{"compound": "aluminium tantalate", "space_group": "I4_1md", "method": "DFT (LDA)", "theoretical band gap [eV]": 2.3}
{"compound": "Cs2InGaH4", "space_group": "Amm2", "method": "HISS", "theoretical band gap [eV]": 1.6}
{"compound": "K4NaHg3F12", "space_group": "Im-3m", "method": "DFT-HSE06", "theoretical band gap [eV]": 0.0}
{"compound": "Ta2V3Mo", "space_group": "R-3m", "method": "HSE12s", "theoretical band gap [eV]": 0.0}
{"compound": "AlBAs2", "space_group": "R3m", "system": "-1% [1-100] uniaxial strain", "method": "DFT-HSE06", "theoretical band gap [eV]": 1.0}
{"compound": "Cs2As3", "space_group": "Fmmm", "method": "GW (G₀W₀@r2SCAN)", "theoretical band gap [eV]": 1.6}
{"compound": "wolframite-type scandium tantalate", "method": "HSE06+D3", "theoretical band gap [eV]": 5.9}
{"compound": "Ba2GaSb2", "space_group": "C2/m", "method": "r2SCAN+rVV10", "theoretical band gap [eV]": 0.0}
{"compound": "HfZr3O8", "space_group": "P-1", "method": "DFT-r2SCAN", "theoretical band gap [eV]": 4.2}
{"compound": "BaRuIrAs2", "system": "(100) film, about 8 Å thick, with Co for the outermost Ru", "method": "DFT-HSE06", "theoretical band gap [eV]": 0.0}
{"compound": "ε-Cu3Sn", "space_group": "Pmmn", "method": "DFT-PBEsol", "theoretical band gap [eV]": 0.0, "measured": "Cu3Sn (Cmcm): band gap 0 eV (metallic, no gap)"}
{"compound": "CoCu4In", "space_group": "F-43m", "system": "+1.6% biaxial strain in the (001) plane, other dimensions held", "method": "DFT-r2SCAN", "theoretical band gap [eV]": 0.0}
{"compound": "Ag2S3", "space_group": "Fdd2", "method": "G0W0 with spin-orbit coupling", "theoretical band gap [eV]": 2.0}
{"compound": "NiWO(PO4)2", "space_group": "Pnma", "method": "DFT-HSE06", "theoretical band gap [eV]": 3.1}
{"compound": "Mo2TcSe4", "space_group": "P-1", "method": "DFT-r2SCAN", "theoretical band gap [eV]": 0.0}
{"compound": "TaNi3S4", "space_group": "P-43m", "method": "DFT-r2SCAN", "theoretical band gap [eV]": 0.0}